| compound | volume of the unit cell [Å³], measured |
|---|---|
| Rb2Se5 (P212121, Z = 4, diffraction) | 902.2 |